trigonal Rb3AcU2O9 [P-3m1] | r2SCAN | E_f: -3.05 eV atom⁻¹
orthorhombic La2Rh8As [Amm2] | r2SCAN | CIE L*: 82 | a*: 2 | CIELAB b*: 4 | chroma in the CIE L*a*b* colour space: 4
CdGe0.875Si0.125As2 [I-42d], random solid solution | HSE06 | calculated E_gap: 0.63 eV
chalcopyrite CuAlS2 [I-42d], Mn substitutional on Cu | DD-RSH-CAM | E(+1/0) - E_VBM: 3.75 eV | E_CBM - E(+1/0): 0.20 eV
rhombohedral V2MoCo9 [R3m] | r2SCAN | total magnetic moment per atom: 0.40 μ_B/atom
monoclinic TlCrGeTe3 [P21/m] | r²SCAN+rVV10 | calculated energy gap E_g in the insulating spin channel: 0.83 eV
orthorhombic AlO(OH) [Pmn21] | revPBE | effective isotropic shear modulus μ: 117 GPa | isotropic modulus of elasticity E: 271 GPa | ν (polycrystalline): 0.156 | C11: 380 GPa | C12: 61.5 GPa | C13: 97.1 GPa [experiment: shear modulus = 145.2 GPa (single crystal, Brillouin scattering)]
Sc3P2S [P-3m1] | r2SCAN | Sc 3d orbital occupancy per atom: 1.8 | centre of gravity of the occupied Sc 3d states with respect to the Fermi energy: -3.45 eV | P 3p orbital occupancy per atom: 4.1 | centre of gravity of the occupied P 3p states with respect to the Fermi energy: -3.36 eV | S 3p orbital occupancy per atom: 4.8 | centre of gravity of the occupied S 3p states with respect to the Fermi energy: -5.13 eV
cubic TiRe(100)/cubic FeNi3(100) junction | r²SCAN+rVV10 | W_sep: 5.05 J m-2 | shortest film–substrate distance: 2.34 angstrom | Φ(TiRe) − Φ(FeNi3): -0.0752 eV
rhombohedral Sc2Ag3Sb3 [R-3m] | r²SCAN+rVV10 | volume: 22.4 Å³/atom
orthorhombic Rb3AgI2 [Immm] | PBEsol | frequency of the lowest Γ-point optical mode (negative values denote imaginary frequencies): 31.43 cm⁻¹ | relative permittivity ε_r (electronic contribution, averaged over directions): 3.429 | polarization-averaged long-wavelength refractive index: 1.852
orthorhombic FeCrO2Cl2 [Pmm2] | r²SCAN+U+rVV10 | total magnetic moment per atom: 0.50 μ_B/atom
Ca2NbIr4Ge3 [P-4m2] | r2SCAN | EFG tensor eigenvalue V_zz for Ca: 0.42 ×10²¹ V/m² | Ca quadrupolar asymmetry parameter η_Q: 0.76 | modulus of the calcium nuclear quadrupole coupling e²Qq/h: 0.415 MHz | highest NQR transition frequency for Ca: 0.083 MHz | Nb quadrupolar asymmetry parameter η_Q: 0.00
trigonal Sr2CaSe3 [P-3m1], electron transport | HSE06 with spin–orbit coupling | Seebeck coefficient S at T = 600 K and doping concentration 1e+18 cm⁻³: -577 μV K⁻¹ | Seebeck coefficient S at T = 600 K and doping concentration 1e+19 cm⁻³: -379 μV K⁻¹ | Seebeck coefficient S at T = 600 K and doping concentration 1e+20 cm⁻³: -191 μV K⁻¹ | Seebeck coefficient S at T = 600 K and doping concentration 1e+21 cm⁻³: -58 μV K⁻¹
LiAgPuCl6 [P-31c] | r²SCAN+U | absolute difference between majority- and minority-spin VBM energies: 0.00 eV | spin splitting between the conduction band edges: 1.14 eV
orthorhombic AgGaSn [Fmmm], constrained to the CuGaSn lattice | PBEsol | average DOS within approximately ±0.2 eV of the Fermi level: 0.367 states/eV per atom | isotropically averaged Drude plasma energy: 8.070 eV | ρ_0λ averaged over transport directions: 8.712 10⁻¹⁶ Ω m²